{"formula": "Co4Nb5W", "sg": "P4/mmm", "case": "uniaxially strained by +0.75% along [001]", "xc": "HSE06", "volume [Å³/atom]": 14.5}
{"formula": "pyrite-type MnTe2", "xc": "PBEsol", "volume [Å³/atom]": 21.5, "experimental value": "volume = 27.89 Å³/atom (diffraction)"}
{"formula": "NiPt", "sg": "R-3m", "xc": "TM", "volume [Å³/atom]": 13.1}
{"formula": "Mo2NiTi3", "sg": "P4/mmm", "xc": "r²SCAN", "volume [Å³/atom]": 15.0}